DFT (r2SCAN) gives Ba₂(NO₃)(OH)₃ (space group P6̄2m) an electron Fröhlich parameter αe of 9.59, a hole–LO-phonon Fröhlich coupling αh of 5.91 and an effective LO phonon energy ħω_LO of 40 meV. r²SCAN+U predicts that CsPu(PO₄)₂ (space group P3̄) has an absolute value of the spin moment μS at the Pu site (SOC included) of 2.65 μ_B and a net spin magnetisation including spin-orbit coupling of 2.85 μB per formula unit. r²SCAN+rVV10 with HSE06 band edges predicts that a barium vacancy defect in Ba₂Ge₂Te₅ (space group Pna2₁) (4a site (0.18, 0.06, 0.48), most favorable growth conditions for the defect) (remark: further charges may be stable) has an E_form (EF at midgap) of 1.08 eV. r²SCAN+U gives Ca2MnFeO5 (space group Pnma) (at 600 K) a frequency at 50% cumulative lattice thermal conductivity for 100 nm grains of 80 cm^-1 and a frequency at 90% cumulative lattice thermal conductivity for 100 nm grains of 360 cm^-1. r²SCAN+rVV10 gives the 119Sn Mössbauer parameters of Sr₂SnSe₄ (space group P2₁/m) an isomer shift at Sn nuclei (CaSnO₃ or SnO₂ standard) of 1.44 mm/s, a ΔEQ(Sn) of 0.21 mm/s, a main component Vzz of the EFG tensor at Sn of -2.54 ×10²¹ V/m² and an EFG asymmetry parameter η at the Sn site of 0.23. r²SCAN with spin–orbit coupling predicts that HgGa4As4S (space group R3m) (remark: The undoped crystal's own electrons and holes change the coefficient by 10 μV/K or more up to 10¹⁸ per cm³ at 900 K, and the second set's often at heavier doping and lower temperature too. Those values hang on the gap, and on giving electrons and holes the same relaxation time. r2SCAN usually makes a gap too narrow. HSE06 gives these bands a gap of 1.01 eV) has an a-axis electrical conductivity per relaxation time σ/τ of the undoped material at room temperature of 8e-06 ×10¹⁸ per Ω m s, an a-axis electrical conductivity per relaxation time σ/τ of the undoped material at 600 K of 0.0077 ×10¹⁸ per Ω m s, an a-axis electrical conductivity per relaxation time σ/τ of the undoped material at 900 K of 0.098 ×10¹⁸ per Ω m s, an intrinsic electrical conductivity in the c direction divided by the relaxation time at room temperature of 6.1e-06 ×10¹⁸ per Ω m s, an intrinsic electrical conductivity in the c direction divided by the relaxation time at 600 K of 0.0065 ×10¹⁸ per Ω m s and an intrinsic electrical conductivity in the c direction divided by the relaxation time at 900 K of 0.087 ×10¹⁸ per Ω m s. DFT (r2SCAN) predicts that Y₆Au₂S (space group P2₁/c) has a net spin magnetisation including spin-orbit coupling of 1.40 μB per formula unit. HSE06+D3(BJ) gives ZrTi₄S₁₀ (space group P3̄m1) a computed largest energy gap near the Fermi level of 0.797 eV and a computed E_gap (HOMO-LUMO) of 0.797 eV. SCAN+rVV10 gives InAlSe₂ (space group C2/c) (remark: doubtful: the gap is so narrow that the bands may be crossed or inverted) a computed minimum vertical band gap of 0.360 eV. DFT (r2SCAN) predicts that ZnSnSeO₆ (space group P312) has an electron effective mass m* of 0.26 m_0. DFT (r2SCAN) predicts that an interstitial phosphorus atom in HfTi₂N₂ (space group Immm) has a binding energy Eb of one inserted P atom of 0.46 eV, a change in cell volume induced by one extra phosphorus atom of 10.5 Å³ and a net spin moment change of the simulation cell after inserting one phosphorus atom of 0.00 μ_B. r²SCAN+D3(BJ) gives In2Sb2Te3SSe2 (space group Pm) a ΔHf of -0.23 eV per atom. DFT (r2SCAN) predicts that CuRuF₇ (space group Imma) has a Cu phonon band center of 205 cm^-1, a Ru phonon band center of 282 cm^-1 and a F phonon band center of 313 cm^-1. DFT (PBEsol) predicts that Ga₈As₇Sb (space group R3) (in the In₈As₇Sb lattice) has a power reflection coefficient at 589 nm of 49.66 %, a refractive index at a wavelength of 589 nm of 3.566, a k at 589 nm of 2.736, a refractive index at a wavelength of 193 nm of 0.951 and a k at 193 nm of 2.237. DFT (r2SCAN) predicts that CaUP2 (space group R-3m) has a 6d-projected electron count per U site in the occupied bands of 2.6, a 5f-projected electron count per U site in the occupied bands of 2.8, a U 5f-band center vs. EF (occupied states) of -1.06 eV, a 3p-projected electron count per P site in the occupied bands of 4.0 and a P 3p-band center vs. EF (occupied states) of -2.44 eV. r²SCAN with spin–orbit coupling predicts that conduction-band electrons in LiCaAlN₂ (space group P2₁/c) has a S (900 K, doping 1e+18 cm⁻³) of -716 μV/K, a S (900 K, doping 1e+19 cm⁻³) of -518 μV/K, a S (900 K, doping 1e+20 cm⁻³) of -321 μV/K and a S (900 K, doping 1e+21 cm⁻³) of -137 μV/K. Experiment gives LaFeSi (P4/nmm) a work function of 3.2 eV (powder). DFT (r2SCAN) gives a (001)-oriented surface of LaFeSi (space group P4/nmm) (La-terminated, with Si beneath) a WF of 2.14 eV. r²SCAN, from the optical spectrum gives LuSnSe (space group P4/nmm) a Drude plasma energy ħω_p of 5.27 eV. r²SCAN-L gives TaRhNi₄ (space group F4̄3m) (-2% equibiaxial strain in (111)) a DOS near EF (about ±0.2 eV) of 1.054 states/eV per atom. DFT (r2SCAN) predicts that the (100) surface of KNa2P (space group Pmmn) (19.6 Å film) has a surface ionisation energy of 3.24 eV. HSE06 with spin–orbit coupling predicts that conduction-band electrons in Cs₃ZnH₅ (space group I4/mcm) has a (PF/τ)_max (300 K) of 11 ×10¹⁰ W/(m K² s), a (PF/τ)_max (600 K) of 34 ×10¹⁰ W/(m K² s) and a (PF/τ)_max (900 K) of 61 ×10¹⁰ W/(m K² s). DFT (r2SCAN) predicts that Ba₂MgAu₇ (space group P4̄m2) has an imaginary part of the dielectric constant due to interband transitions at 3 eV of 7.2 and an imaginary part of the dielectric constant due to interband transitions at 5 eV of 5.4. DFT (r2SCAN) gives La₂AgAu₃Si₄ (space group P4̄m2) a 5d-projected electron count per La site in the occupied bands of 2.3, a La 5d-band center vs. EF (occupied states) of -2.85 eV, a 4f-projected electron count per La site in the occupied bands of 0.2, a La 4f-band center vs. EF (occupied states) of -1.96 eV, a 4d-projected electron count per Ag site in the occupied bands of 9.7 and an Ag 4d-band center vs. EF (occupied states) of -5.46 eV. When YNbO4 (C2/c) is measured, the optical gap is 4.4 eV (at an unstated temperature, from Tauc plots of transmittance, on a single crystal). hybrid DFT (HSE06) predicts that Mn substituting for Y in fergusonite YNbO4 (space group C2/c) (1 in 4) has a computed largest energy gap near the Fermi level of 2.845 eV, a computed E_gap (HOMO-LUMO) of 2.845 eV, a total magnetic moment per cell of 4 μ_B and a largest local magnetic moment (spin contribution) of 3.762 μ_B. r²SCAN, quasi-harmonic to first order predicts that Pd₆As (space group P4/mmm) has an αV/3 at room temperature (r2SCAN) of 12.2 10⁻⁶/K, a mean αL (r²SCAN, 300–1000 K) of 12.8 10⁻⁶/K, an average Grüneisen parameter at room temperature (r2SCAN) of 2.35 and a r2SCAN thermal pressure coefficient at room temperature of 6.05 MPa/K. r²SCAN+rVV10 with HSE06 band edges predicts that P4₂/ncm AuBr(001) with a Pm3̄m BaSnO₃(100) overlayer, coincidence cell 2 has a valence band offset (film relative to the substrate) of 0.190 eV and a conduction band offset (film relative to the substrate) of 0.271 eV. DFT (r2SCAN) gives Rb₂CdF₄ (space group I4/mmm) (-0.8% equibiaxial strain in (001)) a softest optical mode frequency at q = 0 (negative if unstable) of 60.47 cm^-1, an average electronic part of the relative permittivity of 2.164, a long-wavelength index of refraction (isotropic average) of 1.471 and a birefringence (ne − no) of -0.003. DFT (r2SCAN) predicts that BaZnGe (space group P6₃/mmc) has a spectral width of the hyperbolic regime of 0.00 eV and an interband ε2 averaged over 800–2500 nm of 14. DFT (r2SCAN) gives HfSnS₄ (space group I4̄) a volume of 29.2 Å^3/atom. DFT (r2SCAN) gives La₅Pb₃I (space group P6₃/mcm) a 6p-projected electron count per Pb site in the occupied bands of 3.0, a Pb 6p-band center vs. EF (occupied states) of -1.43 eV, a 5p-projected electron count per I site in the occupied bands of 4.9 and an I 5p-band center vs. EF (occupied states) of -5.32 eV. DFT (r2SCAN) predicts that Y2CrAlC (space group P4/mmm) (remark: metallic, and in good metals electrons carry most of the heat) has a bulk modulus divided by modulus of rigidity of 1.37, a speed of sound (longitudinal) of 6.33 km s⁻¹, a vt of 3.85 km s⁻¹, a vm of 4.25 km s⁻¹, a ΘD of 470 K and a minimum lattice thermal conductivity of 1.1 W m⁻¹ K⁻¹. DFT (r2SCAN) predicts that AgBiPtS3 (space group P212121) has a compression modulus of 43 GPa.